DFT results

Q: What does GGA-PBEsol give for rhombohedral BaSrTi2O6 (R3m) ((0001) in-plane biaxial strain of +1%) (remark: doubtful)?
A: The static dielectric constant is 115.4.
Experimentally, unstrained Ba0.5Sr0.5TiO3 (alloy, Pm-3m) has a static permittivity of 1164 (dielectric measurement at 1 kHz).

Task: estimate the GGA-PBEsol result for tetragonal CsKH2F4 (I422).
Answer: effective mass of electrons 0.52 m_0

Q: What does r²SCAN0 give for orthorhombic TlY2F7 (Cmmm)?
A: The atomic volume is 17.1 Å3/atom.

Task: estimate the r²SCAN+D4, at 300 K with vibrations result for WC-type ZrTe.
Answer: r2SCAN volume at 300 K including vibrational effects 24.27 Å3/atom
In experiments on it, the volume is 23.68 Å³/atom (diffraction).

Q: What does WC give for orthorhombic ZrNbCN (Pmm2) (superlattice with 2/2 periodicity)?
A: The DOS within ~0.4 eV of EF is 0.347 states/eV per atom.

Q: What does GGA-PBEsol give for trigonal CaCd2P2 (P-3m1)?
A: The lowest ω_opt(Γ) (< 0 if imaginary) is 76.14 cm⁻¹, the average lattice thermal conductivity at 300 K is 3.569 W/(m K), the lattice thermal conductivity κ⊥ (normal to c) at 300 K is 3.841 W/(m K), the κph ∥ c at 300 K is 3.025 W/(m K) and the mean phonon thermal conductivity κph at 300 K, excluding phonon-isotope scattering is 3.618 W/(m K).

Task: estimate the vdW-DF3-opt2 result for monoclinic TaAs2 (C2/m).
Answer: formation energy from the elements -0.48 eV/atom

Task: estimate the PBE0 result for orthorhombic Hg3ZrF10 (Cmcm).
Answer: formation energy from the elements -2.32 eV/atom

Task: estimate the GW (G0W0 from PBE) result for hexagonal Li3P ((11-20) in-plane biaxial strain of +1.5%).
Answer: computed smallest direct gap 2.895 eV

Q: What does r²SCAN, harmonic give for rhombohedral Ca4PtO6 (R-3c) (element: Ca)?
A: The frequency of the lowest-lying optic mode at the Brillouin-zone centre (r²SCAN, imaginary taken as negative) is 113 cm⁻¹, the highest Γ-point phonon frequency without LO-TO splitting (r2SCAN) is 629 cm⁻¹, the DFT (r2SCAN) frequency of the lowest-lying period-doubling lattice mode (imaginary taken as negative) is 68 cm⁻¹, the wavenumber of the largest imaginary mode at the r²SCAN level (written as negative, 0 if absent) is 0 cm⁻¹, the maximum phonon frequency (r2SCAN) is 647 cm⁻¹ and the avg. phonon freq. (DFT, r2SCAN) is 316 cm⁻¹.

Q: What does r2SCAN meta-GGA give for hexagonal Li3Ce3BeB2 (P-62m)?
A: The lowest Drude plasma frequency in any crystal direction is 1.76 eV, the maximum plasma frequency over all directions is 2.41 eV, the √⟨v_F²⟩ is 1.62 10⁵ m/s, the product of bulk resistivity and electron mean free path is 22.2 10⁻¹⁶ Ω m², the resistivity times electron mean free path along the axis where the product is smallest is 15.1 10⁻¹⁶ Ω m² and the highest ρλ among the transport axes is 28.9 10⁻¹⁶ Ω m².

Task: estimate the r²SCAN+rVV10 result for rhombohedral CsAuCl2 (R-3m) (spin-restricted).
Answer: formation energy from the elements -1.32 eV/atom

Q: What does PBEsol+DMFT at 600 K give for AgHF3 (Pnma) (double counting: following, kelvin: 600)?
A: The DMFT magnetic-ion character of the band-edge states (lesser of the two edge values, 0 if there is no gap or a broad band defines it) is 66 %.

Task: estimate the PET-OMAD-S (machine-learned potential) result for rhombohedral AgCuAl2 (R3m).
Answer: elastic stiffness coefficient c44 10.01 GPa, ν_VRH 0.404, polycrystalline longitudinal sound velocity 4.525 km/s, speed of sound (shear waves, polycrystal) 1.814 km/s and Debye temperature derived from elastic moduli 248.3 K

Task: estimate the PBE+D3(BJ) result for a two-dimensional crystal of rhombohedral WSSe (R3m) (1L nanosheet).
Answer: cleavage energy Ecl 0.59 J/m2

Q: What does r2SCAN meta-GGA give for 6H-CaAlSi?
A: The magnetization M is 0.00 μB per atom.

Task: estimate the GGA-PBE result for hexagonal PuSc2B2 (P-6m2).
Answer: magnetization M 0.00 μB per atom

Task: estimate the rev-vdW-DF2 result for a two-dimensional crystal of tetragonal MgPbO2 (P4mm) (1L nanosheet).
Answer: cleavage energy Ecl 0.20 J/m2

Q: What does r2SCAN meta-GGA give for NbIr3 (Pm-3m)?
A: The DOS within ~0.2 eV of EF is 0.341 states/eV per atom and the mean Fermi velocity ⟨vF⟩ is 6.649 10⁵ m/s.

Q: What does Slack's formula on r²SCAN's elastic constants give for rhombohedral Y2ZnN2S (R-3m)?
A: The phonon thermal conductivity at T = 300 K (Slack model) is 5.4 W/(m K).

Q: What does rSCAN give for hexagonal Ge3Sn (P63mc) (remark: doubtful: it includes the strain energy of another functional's geometry)?
A: The formation energy from the elements is 0.07 eV/atom.

Q: What does r2SCAN meta-GGA give for orthorhombic WO3 (Pnma)?
A: The ρ is 7.44 g cm⁻³, the energy above the lowest-energy combination of other phases is 80 meV/atom and the cohesive energy of the solid is 6.36 eV/atom.
Measurements on WO3 (P21/c) find a density of 7.16 g/cm³ (crystalline, approximate) and a cohesive energy of 2439.8 kJ/mol (standard enthalpy of atomisation at 298 K).

Task: estimate the r2SCAN meta-GGA result for hexagonal TiNbC2 (P63/mmc).
Answer: formation energy from the elements -0.76 eV/atom

Q: What does r2SCAN meta-GGA give for NaCo2As2 (I4/mmm)?
A: The magnetization M is 0.00 μB per atom.

Q: What does r2SCAN meta-GGA give for rhombohedral MnCl (R-3m)?
A: The ρ is 3.47 g cm⁻³, the energy above the lowest-energy combination of other phases is 166 meV/atom and the cohesive energy of the solid is 3.31 eV/atom.

Q: What does a learned potential, harmonic, on a structure that the potential relaxed and DFT didn't give for B6N5H2F5 (P3)?
A: The lowest Γ-point optical phonon frequency from a machine-learned potential (negative if imaginary) is -270 cm⁻¹, the highest Γ-point phonon frequency without LO-TO splitting (machine-learning potential) is 3493 cm⁻¹, the lowest phonon frequency at cell-doubling wavevectors from a machine-learning potential (negative if imaginary) is -271 cm⁻¹, the MLIP minimum phonon frequency ω_min (negative if imaginary, otherwise 0) is -271 cm⁻¹ and the highest phonon wavenumber calculated with a machine-learning force field is 3498 cm⁻¹.

Q: What does GW (G0W0 from PBE) give for hexagonal LiO (P63/mmc) (at 6 GPa)?
A: The computed smallest direct gap is 5.463 eV.
In the lab, LiO (P63/mmc) at ambient pressure shows an optical gap of 3.0 eV (powder, 295 K, UV/Vis diffuse reflectance).

Q: What does r²SCAN+rVV10 give for monoclinic K2ZrSnTe4 (C2/c)?
A: The ρ is 4.40 g cm⁻³, the energy above the lowest-energy combination of other phases is 67 meV/atom and the cohesive energy of the solid is 3.59 eV/atom.

Q: What does r²SCAN+U+rVV10 give for tetragonal WOCl3 (P-421m)?
A: The formation energy from the elements is -1.35 eV/atom.
Experimentally, WOCl3 (phase not stated) has a formation enthalpy of -694.1 kJ/mol (single crystal).

Q: What does r²SCAN+rVV10 give for orthorhombic RbBe2CN3 (Amm2)?
A: The incompressibility is 78 GPa.

Task: estimate the HSE06 hybrid DFT result for orthorhombic MgBe4S5 (Cmc21).
Answer: computed band-gap energy 4.94 eV

Task: estimate the GFN1-xTB (tight binding) result for cubic InP (F-43m) (under uniaxial strain of +1% in the [111] direction).
Answer: lowest ω_opt(Γ) (< 0 if imaginary) 328.8 cm⁻¹